amorphous Ti50Zr36Si14 oxide
functional: r2SCAN+rVV10
remark: a learned potential made the glass
clamped-ion relative permittivity: 4.66
static permittivity εs: 21.3

Zn4O9As2 (P21/c, no. 14), O(i), under the most favorable growth conditions for the defect
functional: r2SCAN with HSE06 band edges
formation energy for EF in the middle of the band gap: 2.83 eV

NiCoGeSi3 (R3m, no. 160), uniaxial strain ε = +0.8% along [0001]
functional: PBEsol
remark: without LO-TO splitting
maximum zone-center phonon frequency (no LO-TO splitting): 367 cm^-1

octalithium stannate (R-3, no. 148)
functional: r2SCAN
average atomic basin volume of lithium from Bader analysis: 2.9 Å3
average atomic basin volume of tin from Bader analysis: 10.0 Å3
average atomic basin volume of oxygen from Bader analysis: 16.2 Å3

BaCu2GeSeS3 (P1)
functional: r2SCAN
powder d_eff: 33.0 pm/V
maximum SHG coefficient d for parallel pump and harmonic polarizations: 60.3 pm/V
Miller's ratio: 0.239 pm/V

Ba2ZrO4(001)/Ag2BaGeS4(001)
functional: r2SCAN+rVV10 with HSE06 band edges
hole barrier from Ba2ZrO4 into Ag2BaGeS4: -1.15 eV
electron barrier from Ag2BaGeS4 into Ba2ZrO4: 1.83 eV

BiPt8Sr3 (R3m, no. 160)
functional: r2SCAN
perceptual lightness L*: 77
redness (a*): 1
b* coordinate in CIELAB colour space: -1
CIE 1976 a,b chroma: 1

Ca2ScAgS4 (P2/m), -1.2% uniaxial strain along [100]
functional: HSE06
maximum distance from Ca to its first-shell neighbors: 2.899 Å
average transverse strain: 0.334 %

FeLaGe3 (I4mm, no. 107)
functional: r2SCAN
atomic volume: 19.2 Å3/atom
observed: volume 19.01 Å³/atom (295 K, diffraction)

CoPdNi4 (F-43m)
functional: WC
theoretical electronic band gap: 0.00 eV

RhLiCs2Br6 (P-3m1, no. 164)
functional: r2SCAN+rVV10
effective mass of electrons: 1.50 mₑ

TcVHf(100) surface (Imma, no. 74)
functional: r2SCAN
surface formation energy: 2.92 J/m²